Calculated properties

the (001) triclinic ordered Ge0.3125Si0.6875 surface in P1, triclinic (outermost layer Ge, subsurface Si, Ge and Ge, from the bulk band edges) was studied in DFT (r2SCAN), where its surface ionization potential equals 4.8 eV. Within DFT (r2SCAN), Mn4RhS8 in C2/m (at 300 K) is found to have a phonon frequency below which 50% of the heat is carried of 63 cm^-1 and a phonon frequency below which 90% of the heat is carried of 118 cm^-1. Within HSE06+D3, cubic (NH4)8Zr(TeBr6)3Br6 in Pm-3m, cubic is found to have a bandgap calculated with spin–orbit coupling (SOC) of 2.24 eV, a theoretical density of 3.57 g/cm^3 and a decomposition energy (negative if stable) of -5 meV per atom. Within DFT (r2SCAN), tetragonal MgTi4N5 in I4/m, tetragonal is found to have a theoretical density of 5.00 g/cm^3, a decomposition energy (negative if stable) of -2 meV per atom, a cohesive energy of 6.25 eV atom⁻¹ and a N(E_F) of 0.26 per eV per atom. Within DFT (r2SCAN), orthorhombic Ca2Pd2Au in Immm, orthorhombic is found to have a stiffness coefficient c11 of 140 GPa, a stiffness coefficient c12 of 92.7 GPa, a stiffness coefficient c13 of 36.3 GPa, a stiffness coefficient c22 of 122 GPa, a stiffness coefficient c23 of 46.0 GPa and a stiffness coefficient c33 of 106 GPa. triclinic K2CoCr4O14·2H2O in P-1, triclinic was studied in hybrid DFT (HSE06), where its high-frequency dielectric constant ε_∞ equals 3.00, its index of refraction equals 1.73, its Δn equals 0.190, its below-gap reflectance equals 0.072 and its high-frequency polarizability α_∞ equals 34.6 Å³ per formula unit. monoclinic ScMoO4F in C2/m, monoclinic was studied in DFT (r2SCAN), where its formation enthalpy equals -3.0 eV atom⁻¹. Within HSE06+D3, triclinic H4Al2Si2O9 in P1, triclinic is found to have a volume of 10 Å3/atom. Experiment gives it a volume of 9.67 Å³/atom (2 K, diffraction). TlMnSe2 in R-3m was studied in DFT (r2SCAN), where its Fermi-level density of states equals 0.32 per eV per atom. monoclinic Ca2Ge3O8 in C2/m, monoclinic was studied in SevenNet-l3i5 (machine-learned potential), where its B_0 equals 130 GPa. cubic MnHfF6 in Fm-3m, cubic (spin-parallel state) was studied in DFT (PBEsol), where its cell length a equals 8.171 Å, its theoretical density equals 4.229 g/cm^3 and its avg. NN distance r_NN equals 2.003 Å. When MnHfF6 (Fm-3m) is measured, the density is 4.25 g/cm³ (X-ray density, X-ray powder diffraction). rhombohedral IrPt in R-3m, rhombohedral was studied in Eliashberg theory (on r²SCAN's linear response, with PBEsol's spin-orbit correction), where its r2SCAN electronic specific heat coefficient γ, including any spin-orbit correction equals 8.81 mJ/(mol K²), its anisotropic Eliashberg T_c (r2SCAN, with any spin-orbit correction) equals 1.4 K, its electron-phonon mass enhancement parameter λ equals 0.50, its superconducting critical temperature T_c (isotropic Migdal–Eliashberg, r2SCAN, with any spin–orbit coupling correction) equals 1.1 K, its r2SCAN London penetration depth λ_L in the clean limit, including any SOC correction equals 35 nm and its ξ_clean (r²SCAN, incl. spin-orbit coupling correction, if any) equals 376 nm. K2CeUTe4 in P2/m was studied in r²SCAN+rVV10, where its NN U–Te separation equals 3.19 Å, its NN Ce–Te separation equals 3.21 Å and its NN K–Te separation equals 3.50 Å. Within DFT (r2SCAN), tetragonal Y3Co2Ag in P4/mmm, tetragonal is found to have a NN Y–Co separation of 2.91 Å and a NN Y–Ag separation of 3.15 Å. Within DFT (r2SCAN), orthorhombic LaSb3O9 in Cmcm, orthorhombic is found to have a per-atom electron population of the occupied La(5d) states of 1.0, an occupied La 5d band centre relative to the VBM of -2.83 eV, a per-atom electron population of the occupied La(4f) states of 0.2, an occupied La 4f band centre relative to the VBM of -1.96 eV, a per-atom electron population of the occupied Sb(5s) states of 0.7 and an occupied Sb 5s band centre relative to the VBM of -8.21 eV. Within DFT (r2SCAN), tetragonal LaMnCuC in P4/nmm, tetragonal is found to have a real part of the dielectric function at 633 nm of 1.8 and a dielectric loss factor ε″ at 633 nm wavelength of 17. Within DD-RSH-CAM, hydrogen in an interstitial position in monoclinic Sr2TiO(PO4)2 in Cc, monoclinic (remark: further charges may be stable) is found to have a (+1/0) defect level above the top of the valence band of 4.01 eV. trigonal FrRbNaSb in P-3m1, trigonal was studied in r²SCAN+rVV10, where its calculated electronic band gap equals 0.6 eV. Within DFT (r2SCAN), tetragonal ScZrAuIn in P4mm, tetragonal is found to have a ħω_p (intraband, unscreened) of 4.04 eV, a smallest eigenvalue of the unscreened plasma frequency tensor of 3.93 eV, a lowest plasmon frequency of 13.10 eV, a LSPR quality factor −ε′/ε″ (λ = 633 nm) of 0.00, an absorptance averaged over the solar spectrum in the opaque limit of 44 % and a daylight transmission at 10 nm thickness of 33 %. S on O's site in V2O3(SeO3)2 in P21/c (site 4e at 0.06 0.54 0.84) was studied in r²SCAN+rVV10 with HSE06 band edges (remark: further charges may be stable), where its FWHM at 300 K of the luminescence from electron capture by a centre of charge +1 equals 0.53 eV. ScHfIr4Si2 in Amm2 was studied in DFT (r2SCAN), where its ρλ along the worst axis equals 24.2 ×10⁻¹⁶ Ω m². Within G0W0+BSE, cubic Ag2NaIrH6 in Fm-3m, cubic is found to have a RI at 589 nm (incl. excitons) of 2.345. monoclinic Sr2Ca(BO3)2 in C2/m, monoclinic was studied in DFT (r2SCAN), where its NN B–O separation equals 1.37 Å, its NN Ca–O separation equals 2.29 Å and its NN Sr–O separation equals 2.61 Å. Within r²SCAN+U and HSE06, Co3Sb4O6F6 in R3 is found to have a piezoelectric stress coefficient e_33 maximized over crystal orientation of 0.62 C m⁻², a maximum longitudinal piezoelectric strain coefficient of 12.7 pC/N, a maximum piezoelectric strain constant in shear of 22.8 pC/N, an absolute hydrostatic piezoelectric constant d_h of 0.5 pC/N, a max. longitudinal piezo voltage constant g of 111 mV m/N and a highest electromechanical coupling constant K² (thickness mode) of 3.5 %.